## YSnSe [P4/nmm]
r2SCAN+rVV10 results
B0: 73 GPa

## EuCu₂Sn₂ [C2/m]
r2SCAN meta-GGA results
B0: 70 GPa

## α-BiB3O6 [C2]
r2SCAN+rVV10, Reuss's bound, as under hydrostatic pressure results
B0: 30 GPa
measured: bulk modulus 38 GPa (high-pressure powder XRD)

## TaCoIr [P6₃/mmc]
r2SCAN meta-GGA results
B0: 275 GPa

## TaFeRuIr [Pmmm]
r2SCAN meta-GGA results
B0: 254 GPa

## DyCo₄B₄ [P4₂/nmc]
r2SCAN meta-GGA results
B0: 237 GPa

## Mg₃Ag₃Ga₂ [P-62m]
r2SCAN meta-GGA results
B0: 67 GPa

## PdF2-type cobaltous fluoride
r2SCAN+U results
B0: 128 GPa
measured: CoF2 (P42/mnm): bulk modulus 102 GPa